Ba-Au compound BaAu5 (P6/mmm, #191)
functional: PBEsol
average volume per atom: 21.4 A^3/atom
measured: volume 21.23 Å³/atom (diffraction)

alpha-Ta2C (P-3m1)
functional: rev-vdW-DF2
average volume per atom: 13.7 A^3/atom
measured: volume 13.77 Å³/atom (293 K, diffraction)